Simulation summary

TiMoGeC3 (space group P3m1), in the unit cell of TiMoSiC3 / GGA-PBEsol / minimum optical phonon frequency ω_min at the Γ point (imaginary modes negative): 58.34 cm^-1
Tl3CdPu2S6 (space group C2/m) / HSE06 / theoretical electronic band gap: 0.42 eV
a-Hf0.8P0.2O1.8N0.2 on top of single-layer MoS2 / r²SCAN with hybrid band edges (remark: a learned potential made the glass; this method failed its lab check) / conduction-band offset (insulator minus the semiconductor): 2.247 eV / valence-band offset (semiconductor minus the insulator): 1.617 eV
KCaAsO4 (space group Cmcm) / r²SCAN / closest As–O contact distance: 1.67 Å / closest Ca–O contact distance: 2.28 Å / closest K–O contact distance: 2.59 Å
PdAuIn4 (space group P4/mmm) / r²SCAN / calculated density: 9.314 g/cc / mean nearest-neighbor separation: 2.785 Å / lattice parameter a: 4.573 Å / c-axis length: 6.501 Å / mean bond length between the Pd site and its 8 nearest neighbours: 2.775 Å
MoTe3SeBr (space group P-1) / r²SCAN+rVV10 / ⟨q_Bader⟩(Mo): 0.89 e / ⟨q_Bader⟩(Te): 0.05 e / ⟨q_Bader⟩(Se): -0.49 e / ⟨q_Bader⟩(Br): -0.55 e
Lu2CdS4 thiospinel / r²SCAN / volume per atom: 24.2 A^3/atom [experimental value: volume 23.41 Å³/atom (diffraction)]
ScCoTiSi2 (space group C2/m) / SCAN+rVV10 (remark: doubtful: it includes the strain energy of another functional's geometry) / formation energy per atom: -0.79 eV/atom
TiTa3C4 (space group C2/m) / GGA-PBEsol / density of states within about 0.2 eV of the Fermi energy: 0.307 states/eV per atom
monoclinic hafnium dioxide, pair made of an In atom occupying a Hf lattice site and a Ca atom occupying a Hf lattice site / HSE06 (remark: the host may rearrange around Ca_Hf–In_Hf(-1)) / M_tot (q = -1): 0 Bohr magnetons
La3CuSiS7 (space group P6_3) / a photovoltaic cell's simulation (drift-diffusion, with HSE06's gap and AMSET on r²SCAN's bands) / PCE under a 520 nm laser: 0.00 %
LuRuH4 (space group Ama2) / r²SCAN / worst-axis resistivity scaling figure of merit ρ0 × λ: 257 ×10⁻¹⁶ Ω m²
Sr3La2As4 (space group P1) / r²SCAN / magnetization M: 0.00 μB per atom
zinc-blende mercuric telluride(110) surface / r²SCAN+rVV10 / surface energy per unit area: 0.26 J/m2
Ba4Bi2O (space group I4mm), N atom occupying an O lattice site, defect formation energy minimized over growth conditions / r²SCAN+rVV10 with HSE06 band edges / defect formation energy ΔHD,q (q = 0, EF = EV): 0.83 eV / defect formation energy ΔHD,q (q = -1, EF = EV): 0.84 eV
HgCd3Se4 (space group Pmn2_1) / r²SCAN+rVV10 / B/G: 3.97 / vl: 3.40 km/s / transverse wave speed cT: 1.48 km/s / average elastic wave velocity vm: 1.67 km/s / Debye temperature θD: 162 K / minimum lattice thermal conductivity: 0.38 W/(m·K)